AlOF (space group Pnma) by HSE => theoretical band-gap energy 7.30 eV
LaPTe (space group P2$_1$/m) by r2SCAN+rVV10 => theoretical band-gap energy 0.00 eV
ZrMn$_6$GaGe$_5$ (space group P-6m2) by r²SCAN => theoretical band-gap energy 0.00 eV
Ca$_{16}$Zr$_9$Ta$_7$O$_{41}$N$_7$ (space group P1) by r²SCAN => theoretical band-gap energy 2.53 eV
chalcopyrite CdGeAs$_2$, structure relaxed with r2SCAN+rVV10 by r2SCANh => theoretical band-gap energy 0.60 eV; vs expt.: band gap 0.57 eV
Na2V3O7 (space group P-3) by r2SCAN+U => theoretical band-gap energy 2.07 eV
Ag$_4$AlGa$_3$Se$_8$ (space group C2), at the lattice parameters of Ag$_4$AlGa$_3$S$_8$ by OFR2 (remark: doubtful: the cells may differ in a second way, such as a distortion that only some of them made, so their differences needn't come from the stated change) => theoretical band-gap energy 1.17 eV
Ti$_2$CuAl (space group Amm2), at the lattice parameters of Sc$_2$CuAl by r2SCAN+SOC => theoretical band-gap energy 0.00 eV